r²SCAN+rVV10 predicts that a film of GaAs(110) (F-43m) on SrTe(100) (Fm-3m) has a work of separation (WoS) of 0.300 J m-2, a shortest film–substrate distance of 2.79 Å and an interface dipole potential of 0.731 eV.
r2SCAN gives HfO2 [Pnma] (remark: doubtful: two programs disagree under PBEsol) a volume per atom of 11.6 Å³/atom. In the lab, HfO2 (P21/c) shows a volume of 11.53 Å³/atom (diffraction).
r2SCAN gives W_{Ta} (site 3 of 3) in rhombohedral Ta5V2C7 [R-3m] (x_W = 6.67%) a D(E) averaged from about 0.4 eV below to about 0.4 eV above EF of 0.385 states/eV per atom.
r²SCAN+rVV10 gives triclinic C2H8Br3CuNO [P-1] an elastic modulus c44 of 8.9 GPa, an elastic modulus c55 of 11.9 GPa, an elastic modulus c66 of 8.0 GPa, an elastic modulus c14 of -0.3 GPa, an elastic modulus c15 of 6.3 GPa and an elastic modulus c16 of -4.0 GPa.
r2SCAN gives tetragonal CaPd4Bi2 [P4_2/mnm] a real part ε1 of the complex permittivity for 633 nm light of -9.4 and an Im(ε) at 633 nm of 18.
HSE06 predicts that orthorhombic MgSiN2 [Pna21] (+0.8% biaxial strain in the (001) plane) has a theoretical smallest valence-to-conduction band gap at the same k-point of 5.872 eV. As measured, MgSiN2 (Pna21) has a smallest direct gap of 6.35 eV (film, optical transmittance).
HSE06 gives orthorhombic LiPdGaO4 [Imma] a theoretical band gap of 2.82 eV.
r²SCAN+rVV10 gives amorphous Si70P30 oxide (remark: a learned potential made the glass; this method failed its lab check; its conductivities tend to be low) an Allen–Feldman κ at 100 K of 0.415 W/mK, an Allen–Feldman κ at 150 K of 0.574 W/mK, an Allen–Feldman κ at 200 K of 0.687 W/mK, an Allen–Feldman κ at 250 K of 0.770 W/mK, an Allen–Feldman κ at 400 K of 0.919 W/mK and an Allen–Feldman κ at 500 K of 0.975 W/mK.
r²SCAN+U predicts that monoclinic YBiFe6(BO3)8 [P2] has an EFG Vzz (Y) of -5.23 ×10²¹ V/m², a (Vxx − Vyy)/Vzz at the Y site of 0.05, an EFG Vzz (Bi) of -11.9 ×10²¹ V/m², a (Vxx − Vyy)/Vzz at the Bi site of 0.10, a Bi quadrupolar coupling magnitude of 122 MHz and a highest Bi NQR frequency of 20.3 MHz.
PET-OMat-S (machine-learned potential) predicts that monoclinic TaSi3Ge4 [Pm] has a modulus of rigidity (Hill average) of 21.34 GPa, an E_Hill of 57.89 GPa, a Poisson's ratio (Hill) of 0.357, a longitudinal wave speed cL in a polycrystal of 4.398 km/s, a transverse acoustic velocity vT in polycrystalline form of 2.076 km/s and a Debye temperature from elastic constants of 243.5 K.
r²SCAN+rVV10 predicts that monoclinic Tl3Ac2PuS6 [C2/m] has an EFG Vzz (Ac) of 15.8 ×10²¹ V/m² and a (Vxx − Vyy)/Vzz at the Ac site of 0.14.
HSE06 gives monoclinic Tl2MgPu3O12 [C2/m] a theoretical band gap of 2.56 eV.
PBEsol gives Hf2Ta3VC4 [C2] (remark: doubtful: it relaxed to a cell whose proportions differ from the given one's by over 8%) a ΔEf of -0.72 eV atom⁻¹.
PBEsol predicts that the (21-30) facet of hexagonal Ti2Ni3Si [P6_3/mmc] (non-spin-polarized) has a workfunction of 4.28 eV.
r²SCAN+rVV10 gives Ag4PtSe3 [C2/c] a theoretical band gap of 0.00 eV.
HSE06 gives orthorhombic Ba2CdS3 [Pnma] a theoretical smallest valence-to-conduction band separation at the same k-point of 3.16 eV and a theoretical band gap including spin-orbit coupling of 3.14 eV.